DFT results

crystal & space group & theory & average volume per atom [Å³/atom] & observed \\
\hline
tetragonal magnesium boron nitride & P4/mmm, No. 123 & r²SCAN & 10.7 & Mg3BN3 (P63/mmc): volume = 12.46 Å³/atom (diffraction) \\